DFT results

A freestanding sheet of nickel diselenide (P-3m1, no. 164) (1-layer slab) was studied in HISS (remark: doubtful: this k-mesh is coarse for a metal), where its surface electron affinity equals 4.88 eV.
Measurements on AuSi3Sr (I4mm) find a Debye temperature of 410 K (polycrystal, calorimetric, low-temperature specific heat). AuSi<sub>3</sub>Sr (I4mm, no. 107) was studied in r2SCANh, where its Debye temperature equals 340 K.
Ir2P2TeS (P21) was studied in PBEsol, where its volume equals 16.7 Å³/atom.
Within SCAN, GeMoO<sub>4</sub> (I4<sub>1</sub>md, no. 109) is found to have a density of states within about 0.4 eV of the Fermi level of 0.145 states/eV per atom, a spin polarisation near the Fermi level of 96.38 % and a largest spin moment on one atom of 1.811 μB.
CuFO<sub>2</sub> (Pmn2<sub>1</sub>, no. 31) was studied in r2SCAN, where its formation energy equals -0.76 eV/atom.
As<sub>2</sub>Cd<sub>2</sub>Mg (P4<sub>2</sub>/nmc, no. 137) was studied in HSE06, where its computed least direct gap equals 0.61 eV.
thulium monophosphide (Fm-3m, no. 225) was studied in HSE06 (remark: 4f levels left out), where its computed band gap equals 0.00 eV.
Within HSE06, AuC<sub>4</sub>Nb<sub>8</sub>Sn<sub>3</sub> (Imm2, no. 44) (pressure: 1.5 GPa) is found to have a computed band gap of 0.00 eV.
In2CdF4 (I4/mmm) was studied in LDA, where its computed smallest direct gap equals 1.266 eV.
Within r2SCAN+rVV10 shifted to the HSE06 gap, C<sub>21</sub>H<sub>18</sub>Si (P-1, no. 2) is found to have a refractive index at long wavelengths of 1.79, an electronic permittivity of 3.22, a refractive index at 589 nm of 1.84, a birefringence at long wavelengths of 0.205, a birefringence at 589 nm of 0.226 and a Abbe number of 24.
Within r2SCAN, Ba3La3Cu6O14 (Fmm2) is found to have a volume of 13.6 Å³/atom.
Within LAK, Al<sub>4</sub>Ni<sub>3</sub>Pt (Im-3m, no. 229) (remark: doubtful: it includes the strain energy of another functional's geometry) is found to have a formation energy of -0.69 eV/atom.
AsS<sub>3</sub>Sb (Pnma, no. 62) was studied in HSE06 + spin-orbit coupling, where its undoped Seebeck coefficient (b, 900 K) equals -769 μV/K.
Within r2SCAN+rVV10, Cl<sub>6</sub>CuRuTl (P2<sub>1</sub>, no. 4) is found to have an electron density of states mass of 7.6 m_e, an effective density of conduction states at 300 K of 5.2e+20 per cm³, a distance to the next conduction band of its spin of 0.00 eV, a distance to the conduction bottom of the other spin of 1.34 eV, a hole mass of 4.6 m_e and a hole density of states mass of 4.9 m_e.
Cu<sub>3</sub>Se<sub>2</sub>Te<sub>2</sub>V (Cmm2, no. 35) (600 K) was studied in r2SCAN, where its median free path (heat carriers) equals 45 nm, its median speed (heat carriers) equals 1.8 km/s and its median lifetime (heat carriers) equals 22 ps.
C<sub>7</sub>H<sub>13</sub>FeNO<sub>9</sub> (P-1, no. 2) was studied in r2SCAN+U+rVV10, where its electron density of states mass equals 6.1 m_e, its effective density of conduction states at 300 K equals 3.8e+20 per cm³, its distance to the next conduction band of its spin equals 0.10 eV, its distance to the conduction bottom of the other spin equals 0.01 eV, its hole density of states mass equals 13 m_e and its effective density of valence states at 300 K equals 1.1e+21 per cm³.
Sc3Ni2Ga (P4/mmm) was studied in PET-OMat-S (machine-learned potential), where its lowest optical phonon at the zone centre (negative if imaginary) equals 93.97 cm⁻¹.
Within r2SCAN+rVV10, amorphous B40N29C26H5 at 2.965 g/cm³ (remark: a learned potential made the glass; the glass is under strong stress) is found to have a Cahill-Pohl minimum thermal conductivity at 300 K of 1.9 W/(m K), a Cahill-Pohl minimum thermal conductivity at high temperature of 4.8 W/(m K), a longitudinal speed of sound of 13.8 km/s and a transverse speed of sound of 8.14 km/s.
Within r2SCAN, La4CoPd (C2/c) is found to have a states at the Fermi level of 1.09 per eV per atom.
Within r2SCAN with HSE06 band edges, antisite Cu on the Dy sublattice in Dy3CuGeSe7 (P63, hexagonal) (remark: 4f levels left out) is found to have a transition level above valence band (-1/-2) of 1.11 eV and a transition level below conduction band (-1/-2) of 0.92 eV.
Within GW (G₀W₀@r2SCAN), Zn2Sn2As3P (C2) is found to have a computed band gap of 0.96 eV.
YScCr2O6 (R3) was studied in r2SCAN+U and HSE06, where its electronic permittivity equals 4.59, its ionic permittivity equals 9.60, its refractive index equals 2.14, its birefringence equals 0.043, its reflectance below the gap equals 0.132 and its electronic polarisability equals 14.2 Å³ per formula unit.
Within PBEsol, HgK<sub>2</sub>SiTe<sub>4</sub> (I-42m, no. 121) (+0.75% axial strain in the [001] direction) is found to have a volume of 32.2 Å³/atom.
Within HSE06 + spin-orbit coupling, the AlGaAs (18.75% Al)/AlAsP (12.5% P) heterojunction (substrate: GaAs(001)) is found to have an electron barrier from the first layer into the second of -0.089 eV, a hole barrier from the first layer into the second of 0.528 eV, a computed first layer's gap of 1.534 eV and a computed second layer's gap of 1.974 eV.